[measured] Ba2InSbSe5 (Cmc21, Z = 4, 153 K, diffraction): unit-cell volume = 1064 Å³, or 29.56 Å³ per atom
[measured] KBC3F5 (P21/c, 80 atoms per cell, 173 K, diffraction): unit-cell volume = 1010 Å³, or 12.63 Å³ per atom
[measured] HfBe2 (AlB2 type, P6/mmm, Z = 1): unit-cell volume = 39.37 Å³, or 13.12 Å³ per atom
[measured] K3Bi (Fm-3m, 16 atoms per cell, powder X-ray diffraction): unit-cell volume = 682.6 Å³, or 42.66 Å³ per atom
[measured] PrTi2Al20 (CeCr2Al20 type, Fd-3m, Z = 8, 298 K, X-ray diffraction): unit-cell volume = 3191 Å³, or 17.34 Å³ per atom
[measured] Re (P63/mmc, 2 atoms per cell, 295 K, x-ray diffraction): unit-cell volume = 29.42 Å³, or 14.71 Å³ per atom
[measured] Li6ZrBeF12 (I41/amd, Z = 4, diffraction): unit-cell volume = 803.7 Å³, or 10.05 Å³ per atom
[measured] SrCuO2 (Cmcm, 16 atoms per cell): unit-cell volume = 229.2 Å³, or 14.32 Å³ per atom
[measured] K3EuSi3H2O10 (Pnma, 76 atoms per cell, 293 K, diffraction): unit-cell volume = 1072 Å³, or 14.10 Å³ per atom
[measured] C2SeN2 (Pbca, Z = 8, 200 K, diffraction): unit-cell volume = 757.4 Å³, or 18.94 Å³ per atom
[measured] Fe5Si3 (Mn5Si3 type, P63/mcm, 16 atoms per cell): unit-cell volume = 186.4 Å³, or 11.65 Å³ per atom
[measured] Cr2N (ε, hexagonal, P-31m, Z = 3): unit-cell volume = 89.19 Å³, or 9.91 Å³ per atom